Calculated properties

formula, symmetry, case, experiment, method, remark, result
GdFeO3-type BaZrS3, -, -, "static permittivity 80 (distorted perovskite (GdFeO3 type), single crystal, impedance spectroscopy)", r2SCAN+rVV10, -, total (electronic + ionic) dielectric constant 61.7
LuAlCO, P63mc, -, -, r²SCAN, -, volume per atom 12.7 Å3/atom
ZnFe4F14, C2, -, -, r2SCAN+U, -, density 3.34 g/cc
SrCaRh4, F-43m, -, -, r²SCAN, -, "electrical resistivity due to phonon scattering at 300 K in the direction of highest conductivity, calculated with r²SCAN 94.19 uOhm cm; resistivity anisotropy ρ_max/ρ_min (r2SCAN) 1; electrical resistivity due to phonon scattering at 77 K, calculated with Ziman's formula and the r2SCAN functional 19.80 uOhm cm; phonon-limited temperature coefficient of resistivity α (r2SCAN, 300 K) 0.344 % per K; Drude momentum relaxation time at T = 300 K calculated with r²SCAN 2.4 fs; plasma energy ħω_p (r2SCAN) 4.64 eV"
double perovskite LiLa2NbO6, -, -, -, HSE06, -, formation energy per atom -3.16 eV per atom
NaZnSb, P4/nmm, at 1 GPa, -, PBEsol, -, ρ × λ parallel to the c axis 352.4 10⁻¹⁶ Ω m²
Ba2MgIrO6, Fm-3m, -, -, r²SCAN, -, density 7.38 g/cc; cohesion energy 5.31 eV per atom
RhPtAl2, P4/mmm, -, -, PET-OMAD-S (machine-learned potential), -, min. optical phonon freq. at Γ (imag. as negative) 108.2 cm-1
BaPtP, P-6m2, -, -, r²SCAN, -, density 8.30 g/cc; formation energy ΔE_cp relative to the most competing phases 73 meV/atom; cohesion energy 4.89 eV per atom; density of states at the Fermi level 0.45 per eV per atom
ScYGaN3, P3m1, -, -, PET-OMAD-S (machine-learned potential), without LO-TO splitting, highest optical phonon frequency at Γ 627 cm-1
WO3, I41md, -, -, r²SCAN, -, magnetic moment per atom 0.00 μB per atom
BaMg2RhH8, P-3m1, -, -, r2SCAN+rVV10, -, magnetic moment per atom 0.00 μB per atom
MnO(OH), Cm, "double counting: following, kelvin: 600", -, PBEsol+DMFT at 600 K, -, magnetic-ion PDOS normalized to the total DOS at the poorer DMFT gap edge (0 when the gap is absent or determined by a wide band) 65 %
ZnO, -, "under biaxial strain of +3.6% in the (0001) plane, other dimensions fixed", unstrained ZnO (P63mc): electron mass 0.24 m_e (298 K), PBE+D3(BJ), -, conduction-band effective mass 0.15 m_0
Ru2Ge3, I4/mmm, -, -, r²SCAN, -, bulk elastic modulus 171 GPa
B2O3, C2, "gap: HSE06, wavelength: 200, thickness: 500", -, "r2SCAN+rVV10 with independent particles and HSE06's gap, at 200 nm", -, refractive index at 200 nm (for photon energies below the direct gap) 1.61; Δn at 200 nm (for hν < direct E_g) 0.116
Cs2Al2O(PO4)2, P-1, -, -, r²SCAN, -, volume per atom 16.7 Å3/atom
BiMnO3, Cc, -, "BiMnO3 (monoclinic perovskite, C2/c): saturation moment per atom 0.72 μB", r2SCAN+U+rVV10, -, magnetic moment per atom 0.80 μB per atom
LiAlS2, I-42d, -, -, HSE06, -, calculated min. direct gap 4.56 eV
K2Nb2Si3O12, P-6, -, -, r²SCAN, -, optical permittivity ε_opt 2.80; min. optical phonon freq. 48 cm-1; wavenumber of the highest vibrational mode at the Brillouin zone center with TO–LO splitting 1136 cm-1; Reststrahlen band width (Re ε < 0) within 770–1250 cm⁻¹ 44 cm-1
CaNi2P2, I4/mmm, -, -, PBEsol, -, formation energy per atom -0.95 eV per atom
TiVC2, P4/mmm, -, -, LDA, -, volume per atom 9.1 Å3/atom
LaB2C2, P4/mbm, -, -, PBE, -, magnetic moment per atom 0.00 μB per atom
MgZn2BN3, P63mc, -, -, r2SCAN+rVV10, -, calculated band gap 0.89 eV